Calculated properties

trigonal Li17Ag3Sn6 (space group P31m) | r2SCAN | optical absorption per unit volume of a small spherical particle in water between 400 and 700 nm 17 μm²/μm³ | optical absorption per unit volume of a small spherical particle in water between 700 and 1350 nm 8.9 μm²/μm³
hexagonal SrCuZn (space group P-6m2) | r2SCAN | number of 3d electrons per copper atom in filled states 9.9 | mean energy of the filled copper 3d states measured from the Fermi level -2.99 eV | number of 3d electrons per zinc atom in filled states 10 | mean energy of the filled zinc 3d states measured from the Fermi level -7.45 eV
orthorhombic Na2Mg2NiH6 (space group Pnma), v_H, Wyckoff 8d, x = 0.22, y = 0.48, z = 0.87 | HSE06 | E(1+/0) - E_VBM 0.98 eV | E_CBM - E(1+/0) 1.62 eV | E(0/1−) - E_VBM 1.52 eV | E_CBM - E(0/1−) 1.08 eV
junction between InAlAs (In fraction 0.4375) and Al0.4375Ga0.5625As0.8125Sb0.1875, pseudomorphic on InP(110) | HSE06 + SOC | conduction-band offset (second layer minus the first layer) -0.005 eV | valence-band offset (first layer minus the second layer) -0.360 eV | calculated E_g(first layer) 1.497 eV | calculated E_g(second layer) 1.132 eV
orthorhombic InBF4 (space group Pmn2_1), mobile holes (h⁺) | r2SCAN + SOC | S (900 K, doping 1e+18 cm⁻³) 838 uV/K | S (900 K, doping 1e+19 cm⁻³) 640 uV/K | S (900 K, doping 1e+20 cm⁻³) 442 uV/K | S (900 K, doping 1e+21 cm⁻³) 242 uV/K
HgZnTe2 (space group I-42d), at 3 GPa | r2SCAN | frequency of the lowest Γ-point optical mode (negative values denote imaginary frequencies) 21.26 1/cm
junction between CdZnO (Cd fraction 0.125) and zinc oxide, pseudomorphic on ZnO(10−10) | HSE06 + SOC | conduction-band offset (second layer minus the first layer) 0.269 eV | calculated E_g(first layer) 2.15 eV | calculated E_g(second layer) 2.47 eV
RbNaPdF6 (space group P312) | r2SCAN | ΔE(VB1–VB2) 0.00 eV
K2LaNpTe4 (space group P2/m) | r2SCAN+rVV10 | magnitude of the spin contribution to the neptunium magnetic moment in the presence of SOC 3.72 μB | net spin magnetisation including spin-orbit coupling 3.88 μB per formula unit
tetragonal NbCrIr2 (space group P4/mmm) | r2SCAN | N(E_F) with SOC 0.42 per eV per atom | cohesive energy E_c including the spin-orbit interaction 6.12 eV/atom
tetragonal Zn2TeSe (space group I-42d), v_Se | r2SCAN+rVV10 with HSE06 band edges (remark: further charges may be stable) | ZPL for capture of a valence-band hole (initial charge state +1) 1.32 eV | reorganisation energy λ for hole capture by a centre of charge +1 1.05 eV | average phonon energy for hole capture in charge state +1 11 meV | lower limit on the Huang–Rhys factor for hole capture by a center of charge +1 91.2 | classical nonradiative hole-trapping barrier (defect charge +1 before capture) 0.02 eV
orthorhombic Ba2Pd2Sn (space group Immm) | r2SCAN | perceptual lightness L* 75 | CIE 1976 a* coordinate -3 | yellowness (b*) 1 | CIELAB chroma C* 3
orthorhombic Zn5Ga2Al2 (space group Imma) | r2SCAN | perceptual lightness L* 94 | CIE 1976 a* coordinate 0.00 | yellowness (b*) -1 | CIELAB chroma C* 1
orthorhombic SrAu3Al2(101) (space group Pnma), top layer 2 Au, then Sr and 2 Al | r2SCAN | average surface stress (f_xx + f_yy)/2 (positive in tension) 0.2 N/m
hexagonal TlPbGeO3F (space group P-6m2), at a pressure of 10 GPa | SCAN0 | calculated band gap 3.56 eV
monoclinic Ca2Nb3Ge4 (space group P2_1/c) | r2SCAN | net spin moment 0.00 μ_B/atom
tetragonal CaCuO2 (space group P4/mmm), v_Ca migration, ion charge: 2, path: the easiest that leads in all three directions | r2SCAN on a learned potential's paths | 3D migration barrier 3.13 eV
Ba3Sr4Ag4 (space group Immm) | r2SCAN | average partial charge on barium by Bader partitioning 1.02 e | average partial charge on strontium by Bader partitioning 1.01 e | average partial charge on silver by Bader partitioning -1.78 e
orthorhombic GeS (space group Imm2) | r2SCAN and r2SCAN+rVV10 | static ε_r 12.5; vs observed: GeS (Pnma): static permittivity 25.1 (along c)
monoclinic Zn3Ga (space group P2_1/m) | r2SCAN | atomic volume 15.6 Å3/atom
CsAgF6 (space group R-3) | RS-DDH | calculated band gap 6.14 eV
rhombohedral OsTlCl6 (space group R-3m) | PBEsol | net spin moment 0.00 μ_B/atom
orthorhombic Mg6Sn2Ge(110) (space group Immm), top layer 3 Mg, then Sn2Ge, from the bulk band edges | HSE06 | surface ionization potential 3.30 eV
ScZrNi4In2 (space group P-6m2) | r2SCAN | average Bader volume per Sc atom 10.9 Å3 | average Bader volume per Zr atom 14.3 Å3 | average Bader volume per Ni atom 15.9 Å3 | average Bader volume per In atom 19.0 Å3
glassy Ge–Te–Se (26 at.% Ge, 39 at.% Te and 35 at.% Se) | r2SCAN+rVV10 (remark: a learned potential made the glass; its conductivities tend to be high) | Cahill–Pohl κ_min at 300 K 0.25 W/m·K | Cahill-Pohl minimum thermal conductivity at high temperature 0.25 W/m·K | longitudinal elastic wave speed 2.20 km s⁻¹ | shear-wave velocity V_S 1.21 km s⁻¹
amorphous Sn47In40Ga13 oxide | r2SCAN+rVV10 (remark: a learned potential made the glass) | mass per unit volume 6.59 g cm⁻³
hexagonal MgZrSe2 (space group P6_3/mmc) | r2SCAN | ab-plane hole mass 0.34 m_0 | hole effective mass along [001] 3.9 m_0
YFeW2O8 (space group P-1) | r2SCAN+U | mean on-site interatomic force constant (IFC) for Y 229 N/m | mean on-site interatomic force constant (IFC) for Fe 125 N/m | mean on-site interatomic force constant (IFC) for W 656 N/m | mean on-site interatomic force constant (IFC) for O 237 N/m
tetragonal Na2ZnSiSe4 (space group I-4) | PET-OMAD-S (machine-learned potential) (remark: without LO-TO splitting) | ω_max(Γ) 414 1/cm
orthorhombic La3AlO6 (space group Cmc2_1), Al_La, Wyckoff 8b, (x, y, z) = (0.19, 0.39, 0.04) | HSE06 | E(2+/0) - E_VBM 1.50 eV | E_CBM - E(2+/0) 4.30 eV | E(0/1−) - E_VBM 4.73 eV | E_CBM - E(0/1−) 1.07 eV | E(1−/2−) - E_VBM 4.92 eV | E_CBM - E(1−/2−) 0.87 eV
Ba2LaNbO6 (space group C2/m) | r2SCAN+rVV10 | net spin moment 0.00 μ_B/atom
rhombohedral Mn3CoSi4 (space group R3) | r2SCAN | shear modulus 106 GPa | Young's modulus 268 GPa | Poisson's ratio σ 0.26 | theoretical density 6.07 g cm⁻³ | inverse volume compressibility 187 GPa | universal anisotropy 0.06